* rocksalt YS (Fm3̄m, #225): PBEsol with the coupling to phonons Sommerfeld coefficient 3.35 mJ/(mol K²) [observed: Sommerfeld coefficient = 3 mJ/(mol K²) (single crystal, low-temperature specific heat)]
* W2B (I4/m): PBEsol with the coupling to phonons Sommerfeld coefficient 6.72 mJ/(mol K²) [observed: W2B (I4/mcm): Sommerfeld coefficient = 5.19 mJ/(mol K²)]
* H-phase Ti₂AlN: PBEsol with the coupling to phonons Sommerfeld coefficient 5.78 mJ/(mol K²) [observed: Sommerfeld coefficient = 5.92 mJ/(mol K²) (MAX phase, low-temperature heat capacity)]
* CaC2-type YC₂: PBEsol with the coupling to phonons Sommerfeld coefficient 2.74 mJ/(mol K²) [observed: Sommerfeld coefficient = 2.79 mJ/(mol K²) (by heat capacity)]
* SnTaS₂ (P6̄m2, #187): PBEsol with the coupling to phonons Sommerfeld coefficient 3.46 mJ/(mol K²) [observed: SnTaS2 (P63/mmc): Sommerfeld coefficient = 4.44 mJ/(mol K²) (at a low temperature, from the heat capacity, on a single crystal)]
* B1 HfN: PBEsol with the coupling to phonons Sommerfeld coefficient 2.43 mJ/(mol K²) [observed: Sommerfeld coefficient = 2.72 mJ/(mol K²) (B1, low-temperature specific heat)]
* Hf₂InC MAX phase: PBEsol with the coupling to phonons Sommerfeld coefficient 2.66 mJ/(mol K²) [observed: Sommerfeld coefficient = 3.4 mJ/(mol K²) (211 MAX phase, low-temperature heat capacity)]
* alpha-ThSi2-type LaSi₂: PBEsol with the coupling to phonons Sommerfeld coefficient 5.97 mJ/(mol K²) [observed: Sommerfeld coefficient = 6 mJ/(mol K²) (ThSi2 type, polycrystal)]
* PtBi₂ (P3̄m1, #164): PBEsol with the coupling to phonons Sommerfeld coefficient 9.20 mJ/(mol K²) [observed: PtBi2 (Pa-3): Sommerfeld coefficient = 2.001 mJ/(mol K²) (by relaxation calorimetry, on a single crystal)]
* SrPtAs (I4₁md, #109): PBEsol with the coupling to phonons Sommerfeld coefficient 3.84 mJ/(mol K²) [observed: SrPtAs (P63/mmc): Sommerfeld coefficient = 7.32 mJ/(mol K²)]
* Ti₃SiC₂ (P6₃/mmc, #194): PBEsol with the coupling to phonons Sommerfeld coefficient 6.48 mJ/(mol K²) [observed: Sommerfeld coefficient = 5.208 mJ/(mol K²)]
* MoRe (Pm3̄m, #221): PBEsol with the coupling to phonons Sommerfeld coefficient 11.41 mJ/(mol K²) [observed: Mo0.5Re0.5 (alloy): Sommerfeld coefficient = 4.4 mJ/(mol K²)]
* CoTe₂ (Pnnm, #58): PBEsol with the coupling to phonons Sommerfeld coefficient 9.45 mJ/(mol K²) [observed: Sommerfeld coefficient = 12.45 mJ/(mol K²) (below 7 K, from the heat capacity, on a single crystal)]
* hexagonal MoP: PBEsol with the coupling to phonons Sommerfeld coefficient 2.26 mJ/(mol K²) [observed: Sommerfeld coefficient = 2.38 mJ/(mol K²) (from the heat capacity, on a single crystal)]
* LaRu₂P₂ (I4/mmm, #139): PBEsol with the coupling to phonons Sommerfeld coefficient 9.26 mJ/(mol K²) [observed: Sommerfeld coefficient = 11.5 mJ/(mol K²) (by heat capacity, on single crystals)]
* PdSn₂ (Fm3̄m, #225): PBEsol with the coupling to phonons Sommerfeld coefficient 3.79 mJ/(mol K²) [observed: PdSn2 (I41/acd): Sommerfeld coefficient = 5.13 mJ/(mol K²) (at low temperatures, from the heat capacity, on a single crystal)]
* LaRhSi₃ (I4mm, #107): PBEsol with the coupling to phonons Sommerfeld coefficient 6.51 mJ/(mol K²) [observed: Sommerfeld coefficient = 6.05 mJ/(mol K²) (normal state)]